NaMnO2 in P21/c
functional: r²SCAN+U+rVV10
largest atomic moment: 3.32 μB
magnetisation: 0.00 T
lead of parallel spins over the best other order: -25.6 meV per magnetic atom
measured: NaMnO2 (C2/m): ordered moment 2.92 μB (for Mn, neutron powder diffraction)

KLiSiF6 in P63mc
functional: r²SCAN0
magnetic moment: 0.00 μB/atom

W3O6(BO3)2 in P1
functional: at 0 K, r²SCAN
largest clamped Pockels coefficient r: 60.04 pm/V
clamped n³r in the best direction: 552.9 pm/V
largest clamped n³r over the permittivity along the field: 22.55 pm/V

NbRuB3 in Cmcm
functional: r2SCAN
share of sunlight that a flat surface absorbs: 41 %
plasmonic quality −ε1/ε2 at 450 nm: 0.00
reflectance at 450 nm: 54 %
contrast of the reflectance between polarisations at 450 nm: 9 points

layered perovskite Sr2TiO4, biaxially strained by -2% in the (001) plane
functional: PBE
hole mass (harmonic mean over directions): 1.427 m_e

InNbF6 in P42/mcm
functional: r²SCAN+rVV10
volume: 17.4 Å³/atom

B4Sb3P in P-43m
functional: PBE
volume: 16.5 Å³/atom

rock-salt BaS, biaxially strained by -2.4% in the (110) plane
functional: CHGNet 0.3.0 (machine-learned potential)
energy relative to the unstrained cell: 6.294 meV/atom
mean in-plane stress, positive in tension: -1.254 GPa

LiSbS2 in R-3
functional: r2SCAN
density: 3.60 g/cm³
energy above competing phases: 16 meV/atom
cohesive energy: 3.28 eV/atom

PdTe2 in P-3m1
functional: PET-OMAD-S (machine-learned potential)
bulk modulus: 76 GPa
measured: bulk modulus 62.9 GPa (trigonal layered CdI2-type, powder, 300 K, high-pressure XRD)

Mo2TcB2 in P4/mbm
functional: r2SCAN
density: 9.32 g/cm³
cohesive energy: 6.37 eV/atom
states at Fermi level: 0.67 per eV per atom

Mn3O5 in P-1
functional: r2SCAN
volume: 10.4 Å³/atom

Zr2VCN2 in I4mm
functional: PET-OMAD-S (machine-learned potential)
formation energy: -1.29 eV/atom

BaPb2As2 in P-3m1
functional: PET-OMAD-S (machine-learned potential)
volume: 31.6 Å³/atom

Mg3Sb2 in P-3m1
functional: HSE06@PBE
theoretical smallest direct gap: 1.746 eV

Bi(TeO3)F in P21
functional: r2SCAN
electronic permittivity: 4.56